Within r²SCAN, Sr2Cu4SnSb3 (P-4m2, no. 115) is found to have a bulk modulus K of 67 GPa.
SrGa2As2 (P2/m) was studied in r²SCAN (remark: without LO-TO splitting), where its highest-frequency Γ mode without LO–TO splitting equals 283 1/cm.
Within r2SCAN+rVV10, SrIn2Bi (P4/mmm, no. 123) is found to have an absorption cross section per unit volume of a small sphere in water from 400 to 700 nm of 15 μm²/μm³ and an absorption cross section per unit volume of a small sphere in water from 700 to 1350 nm of 2.8 μm²/μm³.
Ag3In3TeSe5 (Cm, no. 8) was studied in r²SCAN, where its mean density of states in a window of roughly ±0.4 eV centred on EF equals 0.285 states/eV per atom, its maximum phonon frequency at Γ (simulation cell) equals 171.7 1/cm and its enthalpy of mixing ΔH_mix from the R-3m end members AgInSe2 and AgInTe2 equals 7.479 meV atom⁻¹.
Cu2ZnSiS4 (Pc, no. 7) (biaxially strained by +0.75% in the (001) plane) was studied in r²SCAN, where its lowest zone-center optical phonon frequency (negative if imaginary) equals 70.62 1/cm, its one-third of the trace of the high-frequency dielectric tensor equals 6.737 and its orientationally averaged refractive index in the long-wavelength limit equals 2.596.
Within r²SCAN, Ba3Pd2Ag4 (C2/m, no. 12) is found to have a palladium electric field gradient (Vzz) of 6.99 ×10²¹ V/m², a Pd quadrupolar asymmetry parameter ηQ of 0.01, an unsigned quadrupole coupling constant (QCC) of Pd of 112 MHz and a highest ν_NQR(Pd) of 33.5 MHz.
Within r²SCAN, RbNaO (P4/nmm, no. 129) (at 300 kelvin) is found to have an a-axis lattice thermal conductivity of 2.4 W/(m K), a lattice thermal conductivity κl in the b direction of 2.4 W/(m K) and a κL,c of 1.1 W/(m K).
Within r²SCAN, ZrFeAs (Pnma) is found to have a Zr-4d N(EF) per eV per Zr atom of 0.42, a Fe-3d N(EF) per eV per Fe atom of 0.49, an As-4s N(EF) per eV per As atom of 0.007 and an As-4p N(EF) per eV per As atom of 0.050.
Within r²SCAN, Y2RhPt3Ga4 (P-4m2, no. 115) is found to have a shear modulus G of 23.9 GPa, a Young's modulus of elasticity of 67.8 GPa, a transverse contraction ratio of 0.42, a theoretical density of 10.5 g cm⁻³, a bulk modulus of elasticity of 142 GPa and a universal anisotropy index A^U of 4.3.
Electrons in Ba3Ti3O6(BO3)2 (P-62m) was studied in HSE06 with spin–orbit coupling, where its 600 K Seebeck coefficient when doped to 1e+18 carriers per cubic centimeter equals -639 uV/K, its 600 K Seebeck coefficient when doped to 1e+19 carriers per cubic centimeter equals -441 uV/K, its 600 K Seebeck coefficient when doped to 1e+20 carriers per cubic centimeter equals -248 uV/K and its 600 K Seebeck coefficient when doped to 1e+21 carriers per cubic centimeter equals -69 uV/K.
Within HSE, Fe4PdPtB4 (P4/m) (spins alternating (001) planes) is found to have a magnetic moment per atom of 0.00 Bohr magnetons per atom.
Within r²SCAN, InGaB3N5 (Cm) is found to have an average volume per atom of 8.4 Å³/atom.
Within SCAN+rVV10, ZrRuRhGa (110) (F-43m, no. 216) (11.0-Å-thick slab) (remark: doubtful: it includes the strain energy of another functional's geometry) is found to have a surface energy of 2.44 J/m2.
IrPdSb6 (C2/m, no. 12) was studied in r2SCAN+rVV10, where its Ir-5d N(EF) per eV per Ir atom equals 0.45, its Pd-4d N(EF) per eV per Pd atom equals 0.44, its Sb-5s N(EF) per eV per Sb atom equals 0.093 and its Sb-5p N(EF) per eV per Sb atom equals 0.28.
YMn4Ga8 (I4/mmm, no. 139) was studied in r²SCAN, where its average Bader charge of Y equals 1.63 e, its average Bader charge of Mn equals 0.20 e and its average Bader charge of Ga equals -0.30 e.
Within r2SCAN+rVV10, BiScSe2 (01-12) (R-3m, no. 166) is found to have a surface energy of 0.37 J/m2.
As measured, Tl3AsS4 (Pnma) has a volume of 27.39 Å³/atom (diffraction). Within r2SCAN+rVV10, Tl3AsS4 (Pnma) is found to have an average volume per atom of 27.2 Å³/atom.
Within r²SCAN, SrCaLaSbO6 (Pc, no. 7) (at 600 kelvin) is found to have a 50% thermal conductivity accumulation frequency of 49 1/cm and a 90% thermal conductivity accumulation frequency of 133 1/cm.
Within r²SCAN, wolframite-type GaTaO4 is found to have a Froehlich coupling parameter of the electron polaron of 2.22, a stabilisation energy of the electron polaron of 187 meV, an e⁻ polaron eff. mass of 1.5 m₀ and an average LO phonon energy of 81 meV.
Holes in β-SbO2 (C2/c) was studied in HSE06 with spin–orbit coupling, where its 600 K Seebeck coefficient when doped to 1e+18 carriers per cubic centimeter equals 713 uV/K, its 600 K Seebeck coefficient when doped to 1e+19 carriers per cubic centimeter equals 515 uV/K, its 600 K Seebeck coefficient when doped to 1e+20 carriers per cubic centimeter equals 318 uV/K and its 600 K Seebeck coefficient when doped to 1e+21 carriers per cubic centimeter equals 137 uV/K.
Within r²SCAN, BaIrF6 (R-3, no. 148) is found to have a magnetisation μ0M of 0.10 T.
SrPdAl11 (C2/m) was studied in r²SCAN, where its absorption cross section per unit volume of a small sphere in water from 400 to 700 nm equals 7.0 μm²/μm³ and its absorption cross section per unit volume of a small sphere in water from 700 to 1350 nm equals 1.9 μm²/μm³.
In the lab, unstrained Na2PtC6N6 (phase not stated) shows a refractive index of 1.549 (single crystal, least principal value). Within HSE06+BSE, Na2PtC6N6 (P-31m, no. 162) (+1.5% equibiaxial strain in (0001), other strain components zero) is found to have an energy of the first bright exciton of 5.355 eV and a refractive index at λ = 589 nm from the Bethe–Salpeter equation of 1.689.
LiSr3RuO6 (10-11) (R-3c, no. 167) was studied in r²SCAN (remark: may be polar), where its surface energy equals 1.24 J/m2.